{"compound": "LiHfCdB3", "space_group": "P-3m1", "method": "DFT-r2SCAN", "mean atomic volume [Å3/atom]": 12}
{"compound": "Co4MnFe3", "space_group": "Im-3m", "method": "DFT-PBEsol", "mean atomic volume [Å3/atom]": 11}
{"compound": "YVN2", "space_group": "P63/mmc", "method": "PET-OMat-S (machine-learned potential)", "mean atomic volume [Å3/atom]": 11}
{"compound": "reedmergnerite (NaSi3BO8)", "method": "DFT-r2SCAN", "mean atomic volume [Å3/atom]": 11, "expt.": "volume 11.30 Å³/atom (diffraction)"}
{"compound": "LaFeP2", "space_group": "P4/nmm", "method": "DFT-r2SCAN", "mean atomic volume [Å3/atom]": 19}
{"compound": "Na2LaSbTe3S", "space_group": "Pm", "method": "DFT-HSE06", "mean atomic volume [Å3/atom]": 31}
{"compound": "ε-NiIn", "method": "PET-OMat-S (machine-learned potential)", "mean atomic volume [Å3/atom]": 18}
{"compound": "CrCl2", "space_group": "Cmc21", "method": "SevenNet-0+D3(BJ) (machine-learned potential)", "remark": "not the ground state", "mean atomic volume [Å3/atom]": 22, "expt.": "CrCl2 (Pnnm): volume 23.00 Å³/atom (diffraction)"}
{"compound": "CoCuIn", "space_group": "I4mm", "method": "BEEF-vdW", "mean atomic volume [Å3/atom]": 15}
{"compound": "Mn2Ga2S5", "space_group": "P-3m1", "method": "r2SCAN+rVV10", "mean atomic volume [Å3/atom]": 20}
{"compound": "K2CeI4Br2", "space_group": "C2/m", "method": "r2SCAN+rVV10", "mean atomic volume [Å3/atom]": 40}
{"compound": "WSe3O12", "space_group": "C2", "system": "-1% uniaxial strain along [001]", "method": "DFT-r2SCAN", "mean atomic volume [Å3/atom]": 10}
{"compound": "Ba2Ru3B5", "space_group": "C2", "method": "DFT-r2SCAN", "mean atomic volume [Å3/atom]": 15}
{"compound": "Be2CdZnSe4", "space_group": "P3m1", "method": "r2SCAN+D3(BJ)-ATM", "mean atomic volume [Å3/atom]": 21}
{"compound": "NbSn2", "space_group": "P6422", "method": "DFT-PBEsol", "mean atomic volume [Å3/atom]": 20, "expt.": "NbSn2 (Fddd): volume 22.12 Å³/atom (diffraction)"}
{"compound": "L12 Pt3Cu", "space_group": "Pm-3m", "method": "r2SCAN+SOC", "mean atomic volume [Å3/atom]": 14}
{"compound": "Y2Zr3Ga4", "space_group": "P21/c", "method": "DFT-r2SCAN", "mean atomic volume [Å3/atom]": 22}
{"compound": "Sr3InN", "space_group": "C2/m", "method": "r2SCAN+rVV10", "mean atomic volume [Å3/atom]": 33}
{"compound": "BaCu3Au2", "space_group": "P6/mmm", "method": "DFT-r2SCAN", "mean atomic volume [Å3/atom]": 19}
{"compound": "LaPdGe2Si", "space_group": "I4mm", "system": "-2% biaxial strain in the (100) plane", "method": "DFT-r2SCAN", "mean atomic volume [Å3/atom]": 19}
{"compound": "WMoSSe2Te", "space_group": "P3m1", "system": "(0001) plane strained biaxially by -1%", "method": "BEEF-vdW", "mean atomic volume [Å3/atom]": 22}
{"compound": "TiN", "system": "(001) plane strained biaxially by +0.5%", "method": "r2SCAN+D3(BJ)", "mean atomic volume [Å3/atom]": 9, "expt.": "unstrained TiN (Fm-3m): volume 9.49 Å³/atom (diffraction)"}
{"compound": "InGaVF6", "space_group": "P312", "method": "r2SCAN+U", "mean atomic volume [Å3/atom]": 16}
{"compound": "BaAg6In6", "space_group": "Immm", "method": "DFT-r2SCAN", "mean atomic volume [Å3/atom]": 22}